Computed values

When Rb3LiPa3S8 [R-3m] is calculated with HSE06 hybrid DFT, the calculated least direct gap is 1.78 eV.

In the lab, YN (Fm-3m) shows a smallest direct gap of 1.45 eV (powder, optical absorption edge) and a density of 5.9 g/cm³. When rock-salt yttrium nitride is calculated with HSEsol, the calculated least direct gap is 1.41 eV, the density is 5.99 g/cm³ and the energy above competing phases is -321 meV/atom.

We ran HSE06 hybrid DFT on tellurium tetrabromide [No. 15] and found that its calculated least direct gap is 2.99 eV, its calculated band gap with spin-orbit coupling is 2.63 eV and its calculated least direct gap with spin-orbit coupling is 2.79 eV.

When RbBiBe$_2$F$_8$ [No. 155] is calculated with HSE06 hybrid DFT, the calculated least direct gap is 7.05 eV, the calculated band gap with spin-orbit coupling is 5.97 eV and the calculated least direct gap with spin-orbit coupling is 5.97 eV.

We ran HSE06 hybrid DFT on C$_6$H$_8$O$_3$ [No. 14] and found that its calculated least direct gap is 5.27 eV and its calculated band gap with spin-orbit coupling is 5.27 eV.

When Sr$_2$AgBr$_5$ [No. 15] is calculated with HSE06 hybrid DFT, the calculated least direct gap is 3.60 eV and the calculated band gap with spin-orbit coupling is 3.56 eV.

When WMo$_2$Te$_2$Se$_4$ [No. 156] is calculated with HSE06 hybrid DFT, the calculated least direct gap is 0.95 eV, the calculated band gap with spin-orbit coupling is 0.76 eV and the calculated least direct gap with spin-orbit coupling is 0.76 eV.

We ran HSE06 hybrid DFT on AgAlO2 [P63/mmc] and found that its calculated least direct gap is 4.09 eV.

When TiVO$_4$ [No. 1] is calculated with HSE06 hybrid DFT, the calculated least direct gap is 2.25 eV.

When lithium manganese phosphate [No. 62] is calculated with RPBE, the calculated least direct gap is 2.83 eV.

We ran HSE06 hybrid DFT on lutetium tungstate [No. 167] and found that its calculated least direct gap is 6.26 eV.

In the lab, CaSiN2 (orthorhombic, Pbca) shows an optical gap of 4.16 eV (powder, diffuse reflection spectrum). We ran HSE06 hybrid DFT on calcium silicon nitride [No. 122] and found that its calculated least direct gap is 5.58 eV.

We ran HSE06 hybrid DFT on Na3MnTi2S6 [P-1] and found that its calculated least direct gap is 1.31 eV.

When VSb3(PO4)4 [Pm] is calculated with HSE06 hybrid DFT, the calculated least direct gap is 2.67 eV and the calculated band gap with spin-orbit coupling is 2.59 eV.

We ran HSE06 hybrid DFT on YbMg2FeH8 [P-3m1] and found that its calculated least direct gap is 2.11 eV, its calculated band gap with spin-orbit coupling is 1.34 eV and its calculated least direct gap with spin-orbit coupling is 1.50 eV.

We ran r²SCAN+U on Cs$_2$AcPu$_2$O$_7$ [No. 139] and found that its calculated least direct gap is 0.75 eV and its calculated band gap with spin-orbit coupling is 0.64 eV.

When Cu$_2$InCrO$_4$ [No. 164] is calculated with HSE06 hybrid DFT, the calculated least direct gap is 3.30 eV.

We ran PBE0 on magnesium sulfide [No. 216] and found that its calculated least direct gap is 5.21 eV.

We ran HSEsol on Sr2CaAlO4F [P4/mbm] and found that its calculated least direct gap is 6.40 eV, its density is 4.62 g/cm³ and its energy above competing phases is 11 meV/atom.

When C16H17NSi [P21/m] is calculated with HSE06 hybrid DFT, the calculated least direct gap is 3.75 eV and the calculated band gap with spin-orbit coupling is 3.70 eV.

Measurements on LaGaOS2 (Pbcm) find a band gap of 3.0 eV (diffuse reflectance). We ran HSE06 hybrid DFT on LaGaOS$_2$ [No. 57] and found that its calculated least direct gap is 3.08 eV and its calculated band gap with spin-orbit coupling is 3.04 eV.

In experiments on SbSI (Pnma), the smallest direct gap is 1.88 eV (paraelectric, along c, 298 K, E parallel to c, absorption edge). When paraelectric SbSI [Pnma] (on the r2SCAN+rVV10 structure) is calculated with GLLB-SC, the calculated least direct gap is 2.88 eV.

When AgScSi2O6 [C2/c] is calculated with HSE06 hybrid DFT, the calculated least direct gap is 4.83 eV and the calculated band gap with spin-orbit coupling is 4.69 eV.

We ran HSE06 hybrid DFT on Ga4NbO8 [C2/m] and found that its calculated least direct gap is 1.79 eV.

We ran r²SCAN+rVV10 on CsAgNpS3 [Cmcm] and found that its calculated least direct gap is 0.93 eV.

When AsOBr [C2] is calculated with HSE06 hybrid DFT, the calculated least direct gap is 3.62 eV and the calculated band gap with spin-orbit coupling is 3.60 eV.

We ran r²SCANh on Ti$_3$GeO$_8$ [No. 65] and found that its calculated least direct gap is 2.88 eV, its density is 4.74 g/cm³ and its energy above competing phases is 34 meV/atom.

When AlSiTe [P-3m1] is calculated with HSE06 hybrid DFT, the calculated least direct gap is 2.17 eV.

We ran r²SCAN+U on trirutile iron tellurate and found that its calculated least direct gap is 2.30 eV and its calculated band gap with spin-orbit coupling is 2.25 eV.

We ran HSE06 hybrid DFT on TlPbPuBr$_6$ [No. 163] and found that its calculated least direct gap is 3.18 eV.

Measurements on BaZn(TeO3)Cl2 (orthorhombic) find an optical gap of 4.48 eV. When BaZn(TeO$_3$)Cl$_2$ [No. 62] is calculated with HSE06 hybrid DFT, the calculated least direct gap is 5.19 eV, the calculated band gap with spin-orbit coupling is 5.13 eV and the calculated least direct gap with spin-orbit coupling is 5.14 eV.

We ran HSE06 hybrid DFT on C$_{12}$H$_{23}$PSe [No. 2] and found that its calculated least direct gap is 5.14 eV and its calculated band gap with spin-orbit coupling is 5.05 eV.